DFT results

Ba2 S4 Sn1 (No. 40) was studied in MACE-MPA-0 (machine-learned potential) (remark: without LO-TO splitting), where its highest phonon wavenumber at q = 0 (without LO–TO splitting) equals 328 1/cm. BaCdB2O5 (C2) (on the lattice of BaMgB2O5) was studied in PBEsol (remark: without LO-TO splitting), where its highest phonon wavenumber at q = 0 (without LO–TO splitting) equals 1324 1/cm. Sn3Si6C (Imm2) was studied in PBEsol (remark: without LO-TO splitting), where its highest phonon wavenumber at q = 0 (without LO–TO splitting) equals 485 1/cm. Within r2SCAN, Ba1 Mn1 Pr2 S5 (No. 140) (remark: without LO-TO splitting) is found to have a highest phonon wavenumber at q = 0 (without LO–TO splitting) of 385 1/cm. Within rVV10, H1 Rh1 S2 (No. 31) ((010)-plane biaxial strain: +2%) (remark: without LO-TO splitting) is found to have a highest phonon wavenumber at q = 0 (without LO–TO splitting) of 2498 1/cm. Hf2SnC (R3m) was studied in r2SCAN (remark: without LO-TO splitting), where its highest phonon wavenumber at q = 0 (without LO–TO splitting) equals 582 1/cm. Ca1 Fe2 Ir2 Si4 Sr1 (No. 21) (in the unit cell of SrCaIr₂Fe₂Ge₄) was studied in PET-OMat-S (machine-learned potential) (remark: without LO-TO splitting), where its highest phonon wavenumber at q = 0 (without LO–TO splitting) equals 429 1/cm. ZrSn2S4Se2 (P3m1) (at 1 GPa) was studied in PET-OMat-S+D3(BJ) (machine-learned potential) (remark: without LO-TO splitting), where its highest phonon wavenumber at q = 0 (without LO–TO splitting) equals 350 1/cm. Cd4 Hg1 S1 Se4 (No. 160) ((0001)-plane biaxial strain: +0.8%) was studied in HSE06 (remark: without LO-TO splitting), where its highest phonon wavenumber at q = 0 (without LO–TO splitting) equals 272 1/cm. Br2 F2 K1 Rb1 (No. 63) ((100)-plane biaxial strain: +3%) was studied in PBEsol (remark: without LO-TO splitting), where its highest phonon wavenumber at q = 0 (without LO–TO splitting) equals 278 1/cm. O5 Sr4 Zn1 (No. 79) was studied in MACE-MPA-0 (machine-learned potential) (remark: without LO-TO splitting), where its highest phonon wavenumber at q = 0 (without LO–TO splitting) equals 385 1/cm. Ag1 Au1 Er1 (No. 107) was studied in MACE-MPA-0 (machine-learned potential) (remark: without LO-TO splitting), where its highest phonon wavenumber at q = 0 (without LO–TO splitting) equals 135 1/cm. LaAg2Al2 (I4/mmm) (-0.75% biaxial strain in the (110) plane) was studied in PET-MAD-S 1.6 (machine-learned potential) (remark: doubtful: it relaxed to a cell whose proportions differ from the given one's by over 8%; without LO-TO splitting), where its highest phonon wavenumber at q = 0 (without LO–TO splitting) equals 342 1/cm. Within MACE-MPA-0 (machine-learned potential), Cd1 In1 Ir2 (No. 123) (remark: without LO-TO splitting) is found to have a highest phonon wavenumber at q = 0 (without LO–TO splitting) of 177 1/cm. Within PBEsol, B3P2Sb (Imm2) (remark: without LO-TO splitting) is found to have a highest phonon wavenumber at q = 0 (without LO–TO splitting) of 791 1/cm. Within LDA, Co2 Ir1 Nb1 (No. 123) (remark: without LO-TO splitting) is found to have a highest phonon wavenumber at q = 0 (without LO–TO splitting) of 242 1/cm. Within r2SCAN, Sr2PdH4 (Pnma) (remark: without LO-TO splitting) is found to have a highest phonon wavenumber at q = 0 (without LO–TO splitting) of 1483 1/cm. Within r²SCAN+D4, MgSiO₃ post-perovskite (+2% strain applied along the [010] axis) (remark: without LO-TO splitting) is found to have a highest phonon wavenumber at q = 0 (without LO–TO splitting) of 834 1/cm. Experimentally, unstrained MgSiO3 (R-3) has a highest zone-centre phonon of 802 cm⁻¹ (powder, 293 K, Raman spectroscopy). Ba2 Mo1 O6 Sr1 (No. 225) was studied in PET-OMAD-S (machine-learned potential) (remark: without LO-TO splitting), where its highest phonon wavenumber at q = 0 (without LO–TO splitting) equals 809 1/cm. Within PET-MAD-S 1.6+D3(BJ) (machine-learned potential), Ga3AlBP5 (R3m) (remark: without LO-TO splitting) is found to have a highest phonon wavenumber at q = 0 (without LO–TO splitting) of 710 1/cm. S1 Zn1 (No. 156) ((101̄0)-plane biaxial strain: +2%) was studied in Stillinger-Weber (force field) (remark: without LO-TO splitting), where its highest phonon wavenumber at q = 0 (without LO–TO splitting) equals 467 1/cm. Experimentally, unstrained S1 Zn1 (F-43m) has a highest zone-centre phonon of 277 cm⁻¹ (Raman scattering at room temperature). Within r2SCAN, Ba4Pd4Te3Se (Imm2) (+2% biaxial strain in the (010) plane) (remark: without LO-TO splitting) is found to have a highest phonon wavenumber at q = 0 (without LO–TO splitting) of 139 1/cm. Within r²SCAN+rVV10, C₁₆H₁₂NiO₁₂ (No. 2) (remark: without LO-TO splitting) is found to have a highest phonon wavenumber at q = 0 (without LO–TO splitting) of 3592 1/cm. Within PBEsol, Ga5 P4 Sb1 (No. 119) (in the unit cell of In₅P₄Sb) (remark: without LO-TO splitting) is found to have a highest phonon wavenumber at q = 0 (without LO–TO splitting) of 285 1/cm.